Simulation summary

[r²SCAN] D019 AlTi3: bulk modulus = 121 GPa [expt.: bulk modulus 113 GPa]
[HSE] intermetallic HfGa2Al in I4/mmm, No. 139, cell parameters taken from TaGa2Al: density of states within about 0.2 eV of the Fermi level = 0.226 states/eV per atom, mean Fermi velocity = 8.726 10⁵ m/s
[r²SCAN] Ca8RhAg2 in C2/m: absorption of a small sphere in water (400 to 700 nm) = 54 μm²/μm³, absorption of a small sphere in water (700 to 1350 nm) = 6.2 μm²/μm³
[r2SCAN+rVV10] β-GaSe (0001) in P6_3/mmc, No. 194: surface energy = 0.1 J/m²
[r2SCAN+rVV10] Pb6MoO6(BO3)2 in Cmcm: highest phonon frequency = 1313 cm-1, highest longitudinal phonon frequency at gamma = 1313 cm-1, mean phonon frequency = 354 cm-1, Debye temperature of the mean phonon frequency = 678 K, widest phonon gap = 259 cm-1, zero point energy = 65.8 meV/atom
[r2SCAN+U] cesium chromium fluoride (CsCrF3) in I4/mcm, No. 140: mean spins with what they induce (Cr) = 4 μB
[r2SCAN+rVV10] OPoTh in P4/nmm, No. 129: exfoliation energy = 23.2 meV/Å², exfoliation energy = 64 meV/atom, layer ionisation energy = 5.35 eV, layer electron affinity = 4.29 eV
[r²SCAN] intermetallic ZrW2Fe9 in R-3m, No. 166: net magnetic moment = 1.7 μB per atom
[MS1] intermetallic NbMo2Pt (110) in Ama2, No. 40, 10.2 Å thick: work function = 4.3 eV
[HSE06+D3(BJ)] Zr2TaSe6 in C2/m, sheet, 2 layers: calculated band gap = 0.0 eV
[r²SCAN] Ga7As4Sb3 in R3m, at 8 GPa: lowest optical phonon at the zone centre (negative if imaginary) = 29.79 cm⁻¹
[r2SCAN+rVV10] neodymium yttrium indium oxide (Nd2YIn3O9) in P6_3cm, No. 185, (21-30) face: surface energy = 1.2 J/m²